Calculations on a Zn-on-Mg antisite in ordered Mg0.5Zn0.5S (P-4m2) (defect formation energy minimized over growth conditions) with r2SCAN with HSE06 band edges yield a formation energy with Fermi level in mid gap of -0.05 eV.
With r2SCAN + spin-orbit coupling, we obtain for hole carriers in PbZr3O7 (P2_1/m) a highest power factor over relaxation time (300 K) of 9.4 ×10¹⁰ W/(m K² s), a highest power factor over relaxation time (600 K) of 15 ×10¹⁰ W/(m K² s) and a highest power factor over relaxation time (900 K) of 16 ×10¹⁰ W/(m K² s).
With r2SCAN with HSE06 band edges, we obtain for substitutional F on the O site in Ba3Lu4O9 (R3) (Wyckoff site 9b, x = 0.0, y = 0.54, z = 0.58) (remark: further charges may be stable) a unpaired electrons (charge +1) of 0.00 and a unpaired electrons (charge 0) of 1.
Calculations on La3Sb (Pm-3m) with r2SCAN+rVV10 yield a reflectance (450 nm) of 39 %, a reflectance (550 nm) of 63 %, a reflectance (633 nm) of 69 % and a reflectance (650 nm) of 68 %.
With hybrid DFT (HSE06), we obtain for In4Sn3O12 (P-1) a theoretical band gap of 2.76 eV. Experiment gives In4Sn3O12 (alloy, R-3) an optical gap of 3.8 eV (film, UV absorption edge).
With DFT (r2SCAN), we obtain for the Al 2p core level of Al4Sb3As (P-43m) (reference: aluminium, in space group 225) a binding energy from the valence band top of 72.87 eV, a binding energy shift of 0.17 eV, an initial state part of the shift of -0.26 eV and a screening part of the shift of 0.43 eV.
Calculations on Ca3O2(AsO4) (Cmc2_1) with DFT (r2SCAN) yield a mean Bader basin volume (Ca) of 12.1 Å³, a mean Bader basin volume (As) of 8.0 Å³ and a mean Bader basin volume (O) of 16.2 Å³.
Calculations on P42/nmc ZrO2(100) on F-43m GaP(100) with r2SCAN+rVV10 yield a work of separation of 1.33 J/m², a shortest distance across of 1.89 Å and an interface dipole of -1.31 eV.